| Crystal | Space group | System | Method | Volume [Å³/atom] | observed |
|---|---|---|---|---|---|
| tetragonal K₂CoI₃Br₂ | P-4 | - | r2SCAN+U | 43.8 | - |
| hexagonal NaTlIn | P6₃mc | - | DFT (r2SCAN) | 27.5 | - |
| trigonal HfCoCuAl | P3m1 | - | DFT (r2SCAN) | 14.2 | - |
| orthorhombic Cs₂AgIrO₅ | Fmm2 | - | DFT (r2SCAN) | 20.4 | - |
| hexagonal LiLuSn | P6₃mc | - | DFT (r2SCAN) | 21.8 | - |
| tetragonal Ti₂HfC₂N | I4mm | - | DFT (LDA) | 10.4 | - |
| monoclinic K₅BiWO₄ | P2₁ | - | DFT (r2SCAN) | 26.6 | - |
| tetragonal RbKNb₂O₆ | P4/mmm | +1.6% uniaxial strain along [001] | SevenNet-l3i5 (machine-learned potential) | 13.7 | - |
| monoclinic Sr₂PdC₃ | P2/m | - | DFT (r2SCAN) | 16.9 | - |
| cubic TiWRuAl | F-43m | - | DFT (PBEsol) | 14.5 | - |
| B1 TiC | - | - | GFN1-xTB (tight binding) | 9.8 | volume = 10.13 Å³/atom (diffraction) |
| cubic double perovskite Ba₂ZnWO₆ | - | - | PET-OMAD-S+D3(BJ) (machine-learned potential) | 13.0 | volume = 13.37 Å³/atom (diffraction) |